LaSc3As4 (space group Cmmm) by GGA-PBEsol → electronic density of states near the Fermi level (within about 0.4 eV) 0.170 states/eV per atom
trigonal SrAlGeH (space group P3m1), temperature: 300 K by r²SCAN → ω at 50% κ<sub>ph</sub> accumulation (100 nm grains) 83 1/cm, ω at 90% κ<sub>ph</sub> accumulation (100 nm grains) 141 1/cm
monoclinic MgTeO<sub>4</sub> (space group P2/c) by r²SCAN → average volume per atom 11.0 Å³/atom
monoclinic V<sub>3</sub>CoIr<sub>6</sub> (space group P2<sub>1</sub>/m) by r²SCAN → density of states at the Fermi level with spin-orbit coupling 0.58 per eV per atom, atomisation energy per atom including spin-orbit effects 6.14 eV per atom
hexagonal CsHf<sub>8</sub>Sb<sub>4</sub>Te<sub>8</sub> (space group P-6m2) by r²SCAN+rVV10 → formation energy per atom -0.85 eV per atom
rhombohedral lanthanum aluminum oxide (space group R-3c) by optB88-vdW → C33 378 GPa, C44 115 GPa, C66 93.4 GPa [experiment: C33 = 411 GPa (Brillouin scattering and ultrasound), C44 = 121 GPa (Brillouin scattering and ultrasound), C66 = 93 GPa (Brillouin scattering and ultrasound)]
tetragonal Dy<sub>2</sub>CdGe<sub>2</sub> (space group P4/mbm), conduction-band electrons by HSE → Seebeck coefficient α for a doping density of 1e+18/cm³ at 900 K 4 μV/K, Seebeck coefficient α for a doping density of 1e+19/cm³ at 900 K 4 μV/K, Seebeck coefficient α for a doping density of 1e+20/cm³ at 900 K 4 μV/K, Seebeck coefficient α for a doping density of 1e+21/cm³ at 900 K 6 μV/K
monoclinic cadmium metagermanate (space group C2/c) by r²SCAN → average volume per atom 13.0 Å³/atom [experiment: volume = 12.98 Å³/atom (diffraction)]
half-Heusler HfRhAs by r²SCAN (remark: signs depend on the cell's orientation) → piezoelectric charge coefficient d14 3.6 pC/N
tetragonal Ti<sub>4</sub>O<sub>5</sub> (space group I4/m) by r²SCAN+U → modulus of rigidity 99.8 GPa, Young's modulus 253 GPa, Poisson's ratio (μ) 0.27, density 4.74 g/cc, bulk modulus B 180 GPa, universal elastic anisotropy (A<sub>U</sub>) 1.0
B-type samarium(III) oxide, structure from r2SCAN relaxation by G₀W₀@PBE (remark: 4f levels left out) → computed band gap E<sub>g</sub> 5.66 eV [experiment: Sm2O3 (B-form, C2/m): optical gap = 5.04 eV (film, 298 K, UV absorption edge)]
triclinic Sb(CH<sub>3</sub>)(N<sub>3</sub>)<sub>2</sub> (space group P-1) by HSE → computed lowest direct bandgap 3.88 eV, computed E<sub>g</sub>^SOC 3.64 eV, computed smallest direct gap including spin–orbit coupling (SOC) 3.83 eV
HgCdSTe (space group R3m) by GGA-PBEsol → compression modulus 48 GPa
tetragonal BaTiO<sub>3</sub>(110) (distorted by relaxation)/IrO<sub>2</sub>(100) by r²SCAN+rVV10 (remark: this method missed its lab check) → optical dielectric constant of the film's bulk crystal along the film normal 5.81
monoclinic TeSe<sub>5</sub> (space group C2), interstitial H atom by r²SCAN+rVV10 with HSE06 band edges → zero-phonon line (ZPL) for electron capture at q = 0 1.08 eV, E<sub>rel</sub> (e⁻ capture at q = 0) 0.12 eV, average phonon energy ⟨ħω⟩ for electron trapping at a defect of charge 0 45 meV, configuration-coordinate crossing-point barrier for electron capture by the 0 charge state 1.93 eV, PL peak position for radiative electron capture by the 0 charge state 0.96 eV, emission linewidth at 300 K for electron capture by the 0 charge state 0.21 eV
orthorhombic distrontium stannate (space group Pbam) by r²SCAN → average volume per atom 14.8 Å³/atom
PbCm2Si2S8 (space group Cc) by r²SCAN → Pb-site V<sub>zz</sub> 18.9 ×10²¹ V/m², EFG asymmetry (Pb) 0.45
monoclinic BiInSb<sub>2</sub>S<sub>6</sub> (space group Cm), P = 8 GPa by r²SCAN+D4 → computed E<sub>g</sub>^dir 0.915 eV
c-titanium(IV) sulfide, under biaxial strain of -2.25% in the (110) plane by GFN1-xTB (tight binding) (remark: doubtful: the gap is so narrow that the bands may be crossed or inverted) → computed band gap E<sub>g</sub> 0.13 eV [experiment: unstrained TiS2 (1T, P-3m1): band gap = 0.17 eV]
tetragonal Mg<sub>2</sub>HgCdSe<sub>4</sub> (space group I-42m) by r²SCAN+rVV10 → root-mean-square displacement of Mg along one axis at 298 K 0.133 angstrom, root-mean-square displacement of Hg along one axis at 298 K 0.168 angstrom, root-mean-square displacement of Cd along one axis at 298 K 0.145 angstrom, root-mean-square displacement of Se along one axis at 298 K 0.126 angstrom
NdCd(100)/hexagonal GaN(11-20) by r²SCAN+rVV10 (remark: this method failed a lab check: work of separation) → work of separation per unit area 3.14 J m-2
monoclinic zinc tungsten oxide, under uniaxial strain of +1.2% in the [001] direction by evGW0@r²SCAN → computed E<sub>g</sub>^dir 4.945 eV
tetragonal ZrPd<sub>5</sub>Zn<sub>4</sub> (space group P4/mmm) by HSE → computed band gap E<sub>g</sub> 0.00 eV
tetragonal La<sub>2</sub>CoPd<sub>3</sub>Ge<sub>4</sub> (space group P4mm) by r²SCAN (remark: metallic, and in good metals electrons carry most of the heat) → ratio of bulk modulus to shear modulus 2.93, v<sub>l</sub> 4.58 km/s, transverse speed of sound 2.22 km/s, average acoustic velocity 2.49 km/s, T<sub>Debye</sub> 280 K, κ<sub>L</sub>,min 0.71 W m⁻¹ K⁻¹
tetragonal HfZr<sub>3</sub>Fe<sub>4</sub> (space group P4/mmm) by r²SCAN → computed band gap E<sub>g</sub> 0.00 eV
tetragonal Ba<sub>2</sub>YO<sub>3</sub>Br (space group P4/nmm) by r²SCAN shifted to the HSE06 gap → refractive index perpendicular to the c axis at 589 nm 1.92, refractive index along the c axis at 589 nm 1.96
lakargiite (calcium zirconium oxide) by r²SCAN → energy above hull (E<sub>hull</sub>) 0.0 meV atom⁻¹, cohesive energy 6.85 eV per atom, density 4.62 g/cc [experiment: density = 4.621 g/cm³ (perovskite type, X-ray cell volume)]
CdCl2-type nickel diiodide, temperature: 300 K by r²SCAN+U+rVV10 → wavenumber below which vibrational modes carry 50% of the heat current 56 1/cm, wavenumber below which vibrational modes carry 90% of the heat current 94 1/cm
akimotoite (MgSiO3) (space group R-3) by B3LYP → a-axis length 4.751 angstrom, lattice constant c 13.643 angstrom [experiment: a = 4.735, c = 13.576 Å (akimotoite (ilmenite type), 298 K, after decompression from high-pressure run)]
LaRu2GeAs (space group I4mm) by r²SCAN → mean atoms-in-molecules (AIM) charge on La 1.58 e, mean atoms-in-molecules (AIM) charge on Ru -0.47 e, mean atoms-in-molecules (AIM) charge on Ge -0.14 e, mean atoms-in-molecules (AIM) charge on As -0.50 e
tetragonal FeAl<sub>4</sub> (space group I4/m) by GGA-PBEsol → density 3.939 g/cc, mean nearest-neighbour distance 2.625 angstrom, a-axis length 6.137 angstrom, lattice constant c 3.666 angstrom, avg. NN distance at the Fe site (12 neighbors) 2.677 angstrom
monoclinic Sr<sub>3</sub>Ga<sub>4</sub>Al<sub>2</sub> (space group C2/m) by r²SCAN → ε<sub>1</sub> at 633 nm 6.9, imaginary part of the dielectric constant at a wavelength of 633 nm 26